First-principles data

Compound  Symmetry  System  expt.  Functional  Remark  Result
Ca3Cd2As4  C2/m  -  -  PET-OMat-S (machine-learned potential)  without LO-TO splitting  highest Γ-point phonon frequency 205 1/cm
monolayer MoS2–Ti0.8Er0.2O1.63N0.18 interface  -  -  -  r2SCAN with hybrid band edges  a learned potential made the glass; this method failed its lab check; 4f levels left out  conduction-edge offset (barrier for electrons) 0.804 eV; valence-edge offset (barrier for holes) 1.172 eV
film of cubic ZnS (110) on orthorhombic FeAs2 (010)  -  -  -  r2SCAN+rVV10 with HSE06 band edges  -  E_v(film) - E_v(substrate) -0.64 eV; E_c(film) - E_c(substrate) 1.44 eV
Ba4GeP4  P-43n  at 300 K  -  r2SCAN+rVV10  -  phonon frequency at which cumulative κ_lat reaches 50% of the total 28 1/cm; phonon frequency at which cumulative κ_lat reaches 90% of the total 46 1/cm
Cu3PSe2S2  Pmn21  -  -  r2SCAN + SOC  The undoped crystal's own electrons and holes change the coefficient by 10 μV/K or more up to 10¹⁹ per cm³ at 900 K, and the second set's often at heavier doping and lower temperature too. Those values hang on the gap, and on giving electrons and holes the same relaxation time. r2SCAN usually makes a gap too narrow. HSE06 gives these bands a gap of 1.56 eV  undoped conductivity σ along lattice vector a divided by scattering time τ at 600 K 0.0042 ×10¹⁸ per Ω m s; undoped conductivity σ along lattice vector a divided by scattering time τ at 900 K 0.12 ×10¹⁸ per Ω m s; intrinsic b-axis conductivity per unit relaxation time (σ_b/τ) at T = 600 K 0.0010 ×10¹⁸ per Ω m s; intrinsic b-axis conductivity per unit relaxation time (σ_b/τ) at T = 900 K 0.025 ×10¹⁸ per Ω m s; σ_c/τ (undoped, 600 K) 0.0021 ×10¹⁸ per Ω m s; σ_c/τ (undoped, 900 K) 0.061 ×10¹⁸ per Ω m s
double perovskite Nd2MgIrO6  -  -  -  r2SCAN  -  electron m* (∥ b) 4.8 mₑ; effective mass of electrons at an angle of 20° to the normal of the ab plane 10 mₑ; electron effective mass along a direction 15° from [10−1] 28 mₑ
CaAu4ZnGa2  R-3m  -  -  r2SCAN  -  Fermi-level density of states g(E_F) in the presence of SOC 0.29 per eV per atom
Cd2SnSiAs4  I-4  -  -  r2SCAN  -  D_calc 5.34 g cm⁻³; signed distance to the hull of all other phases (positive above) 3 meV/atom; cohesive energy 2.89 eV/atom
Ba4TaAs4  P42/nmc  -  -  HSE06  -  theoretical energy gap for one spin direction 1.59 eV
C5H5NICl (pyridine iodine monochloride)  P-1  -  volume 14.42 Å³/atom (295 K, diffraction)  r2SCAN+rVV10  -  cell volume per atom 14 Å³ per atom
Sn6As2Te3Se  C2/m  -  -  r2SCAN+rVV10  -  average Bader volume of Sn 23.8 Å^3; average Bader volume of As 27.4 Å^3; average Bader volume of Te 35.2 Å^3; average Bader volume of Se 29.2 Å^3
In2S5  C2/m  -  -  MS-PBEl  doubtful: it includes the strain energy of another functional's geometry  ΔH_f -0.1 eV/atom